Calculated properties

Q: What does r2SCAN give for ScZrRu in Ima2?
A: The unscreened plasma energy of the conduction electrons is 3.52 eV, the smallest principal value of unscreened ħω_p is 3.29 eV, the lowest plasmon energy is 12.66 eV, the LSPR quality factor −ε′/ε″ (λ = 633 nm) is 0.08, the solar absorptance of an opaque sample is 40 % and the visible light transmittance of a 10 nm film is 22 %.

Task: estimate the LDA result for Ni₃MgC in Pm-3m, #221.
Answer: a 3.732 Å
When it is measured, a = 3.806 Å (cubic antiperovskite, powder).

Q: What does r2SCAN give for AlIrSr in Pbcm, #57?
A: The Sr 4d projected DOS at the Fermi level (states/eV per Sr atom) is 0.25, the Ir 5d projected DOS at the Fermi level (states/eV per Ir atom) is 0.36 and the Al 3p projected DOS at the Fermi level (states/eV per Al atom) is 0.36.

Task: estimate the r2SCAN+U result for Mo₃ScZnO₈ in Cc, #9 (600 K).
Answer: constant-volume heat capacity 3.17 MJ/(m³ K)

Task: estimate the GFN1-xTB (tight binding) result for Ag16SiGe in C2/m.
Answer: vt (polycrystal) 1.353 km s⁻¹ and Debye temperature (elastic) 173.2 K

Q: What does r2SCAN shifted to the HSE06 gap give for GaBaSiH in P3m1, #156?
A: The RI at 589 nm (polarization ⊥ c) is 4.61 and the RI at 589 nm (along c) is 3.76.

Q: What does r2SCAN+rVV10 give for C₁₀H₁₂CdN₄O₄ in P-1, #2?
A: The vibrational free energy F_vib at T = 50 K is 200 meV per atom, the vibrational free energy F_vib at T = 100 K is 198 meV per atom, the vibrational free energy F_vib at T = 200 K is 192 meV per atom, the vibrational free energy F_vib at T = 298 K is 182 meV per atom, the vibrational free energy F_vib at T = 600 K is 131 meV per atom and the vibrational free energy F_vib at T = 1000 K is 25 meV per atom.

Task: estimate the r2SCAN+rVV10 shifted to the HSE06 gap result for C₇H₄Ag₂O₆S in P-1, #2.
Answer: RI (long-wavelength limit) 1.86, optical dielectric constant 3.48, index of refraction n for 589 nm light 1.91, birefringence in the long-wavelength limit 0.341, Δn at 589 nm 0.392 and Abbe number Vd 23

Task: estimate the r2SCAN+rVV10 result for amorphous La₀.₇₃Y₀.₁₈Ba₀.₀₉Ox (remark: a learned potential made the glass).
Answer: average BEC of Ba 2.72 e, average BEC of La 4.00 e, average BEC of O -2.62 e and average BEC of Y 3.66 e

Q: What does r2SCAN give for Sc₃Ge₇ in Cmmm, #65?
A: The formation energy is -0.45 eV/atom.

Task: estimate the r2SCAN result for IrLu/Al₂O₃ (remark: a learned potential made the glass; this method failed a lab check: effective work function on HfO₂).
Answer: effective workfunction Φ_eff 3.71 eV

Task: estimate the r2SCAN result for UPa₂Rb₃N₆ in C2/m, #12.
Answer: electron effective mass m* 1.60 m0